Within r²SCAN, LiTi₂Ir₄ (No. 123) is found to have a theoretical band gap of 0.00 eV.

Within r2SCAN+rVV10, Rb2MgSiS4 (I-4) is found to have a density of 2.74 g/cm³, an energy above competing phases of 54 meV/atom and a cohesive energy of 3.94 eV/atom.

Within r2SCAN+U, MoBr₃ (No. 193) is found to have a density of 4.26 g/cm³. In experiments on it, the density is 4.89 g/cm³ (hexagonal, 298 K).

HfRuPdSi₂ (No. 119) was studied in GGA-PBEsol (remark: without LO-TO splitting), where its highest zone-center phonon equals 558 cm-1.

Tl2Al4Te9 (P-1) was studied in r2SCAN+rVV10, where its density equals 5.77 g/cm³, its energy above competing phases equals 1 meV/atom and its cohesive energy equals 3.29 eV/atom.

Within GGA-PBEsol, Heusler LuPd₂Pb (No. 225) is found to have an elastic constant C44 of 46.91 GPa, a Poisson's ratio (Hill average) of 0.389, a longitudinal speed of sound in a polycrystal of 3.422 km/s, a transverse speed of sound in a polycrystal of 1.460 km/s and an elastic Debye temperature of 184.3 K.

MoAl₂ (No. 123) was studied in WC, where its theoretical band gap equals 0.00 eV. Measurements on MoAl2 (phase not stated) find a band gap of 0 eV (metallic, no gap).

MgCl2 (Pnma) was studied in r2SCAN+rVV10, where its energy above competing phases equals 7 meV/atom.

O₂H₄SeBr₂ (No. 1) was studied in r2SCAN+D4, where its density equals 2.89 g/cm³.

Within GGA-PBEsol, L12 ZrIr₃ (under biaxial strain of +3% in the (001) plane, other dimensions fixed) is found to have a mean distance to the nearest neighbour of 2.823 Å, a shortest distance from Zr to its first shell of neighbours of 2.823 Å and a longest distance from Zr to its first shell of neighbours of 2.865 Å.

Within HSE06, PI₃ (No. 148) (at p = 2 GPa) is found to have a theoretical band gap of 2.48 eV.

KMnF₄ (No. 43) was studied in r²SCAN, where its density equals 3.30 g/cm³ and its cohesive energy equals 4.21 eV/atom.

Within r2SCAN+rVV10, TiGePo (No. 129) is found to have a formation energy of -0.49 eV/atom.

Within HSE06, InGaBP3 (Imm2) (on the lattice of InGaBAs3) is found to have a theoretical smallest direct gap of 1.174 eV.

fcc Ir (Fm-3m) (-1.5% biaxial strain in the (001) plane) was studied in WC, where its theoretical band gap equals 0.00 eV. In experiments on unstrained Ir (Fm-3m), the band gap is 0 eV (a metal, no gap).

AlIrAgCu (No. 156) (at the lattice parameters of RuIrAgCu) was studied in GGA-PBEsol, where its resistivity from phonons at 300 K (in the basal plane) equals 12.80 μΩ cm, its resistivity from phonons at 300 K (along c) equals 12.96 μΩ cm, its electron-phonon coupling constant λ equals 0.407 and its electrons' mean free path at 300 K equals 8.700 nm.